When O4 S1 Sn1 (Pnma, No. 62) is calculated with an independent-particle absorption spectrum (r2SCAN+rVV10, shifted to HSE06's gap), the birefringence at 589 nm is 0.038, the real part of the complex refractive index at 589 nm is 1.89 and the calculated absorption onset offset E_onset − E_g is 0.24 eV.
When C6 Ta7 (R-3, No. 148) is calculated with DFT (PBE), the heat of formation is -0.6 eV/atom.
We ran DFT (PBEsol) on C2 Pt1 Rb2 (P-3m1, No. 164) (+3% biaxial strain parallel to (0001)) and found that its CBM effective mass is 0.26 m_0.
We ran DFT (PBEsol) on Ge3 Ti1 (I4/mmm, No. 139) and found that its lowest optical phonon frequency at Γ (imaginary shown as negative) is 47.72 cm^-1.
We ran GFN1-xTB (tight binding) on c-BAs (-2.4% biaxial strain parallel to (001)) and found that its hole eff. mass (directional harmonic avg.) is 0.200 m_0, its strain energy is 16.07 meV atom⁻¹ and its average in-plane stress (tensile positive) is -8.546 GPa.
We ran HSE06 hybrid DFT on Ag1 Al2 Na1 Se4 (I-4, No. 82) and found that its calculated direct band gap is 2.92 eV.
We ran r2SCAN+rVV10 on As4 Cd1 Mg1 Si2 (Pc, No. 7) and found that its min ω_opt(Γ) is 47 cm^-1 and its maximum zone-center phonon frequency with LO-TO splitting is 423 cm^-1.
When As1 Ru1 Ti1 (Ima2, No. 46) is calculated with r2SCAN+rVV10, the density is 8.43 g/cm3, the energy relative to competing phases is -38 meV atom⁻¹, the cohesive energy of the solid is 5.70 eV/atom and the DOS at the Fermi level is 0.50 per eV per atom.
When cubic ZrN (uniaxially strained by +1.5% along [110]) is calculated with vdW-DF-cx, the density of states N(E) averaged over approximately E_F ± 0.2 eV is 0.329 states/eV per atom, the mean carrier speed at the Fermi energy is 10.18 10⁵ m/s, the direction-averaged ω_p is 8.791 eV and the direction-averaged ρλ is 6.671 10⁻¹⁶ Ω m². In experiments on ZrN (Fm-3m), the plasma energy is 7.35 eV (film, 295 K, Drude-Lorentz fit to published optical spectra).
We ran PET-MAD-S 1.6 (machine-learned potential) on Hg1 Mg1 Se2 (P-4m2, No. 115) (in the unit cell of MgCdSe2) and found that its modulus of rigidity (Hill average) is 15.09 GPa, its VRH Young's modulus is 41.16 GPa, its stiffness matrix element C11 is 75.13 GPa, its stiffness matrix element C12 is 32.40 GPa, its stiffness matrix element C13 is 44.55 GPa and its stiffness matrix element C33 is 59.30 GPa.
We ran DFT (PBEsol) on Pt (Fm-3m) (+4.5% uniaxial strain along [110], other dimensions held) and found that its electron-phonon resistivity at 300 K is 10 μΩ·cm. As measured, unstrained Pt (Fm-3m) has a resistivity of 9.8 μΩ cm (annealed).
When cristobalite-type BPO4 (I-4) (+1.5% biaxial strain in the (110) plane) is calculated with MACE-MPA-0 (machine-learned potential), the average volume per atom is 11 A^3/atom. Measurements on unstrained BPO4 (I-4) find a volume of 10.38 Å³/atom (diffraction).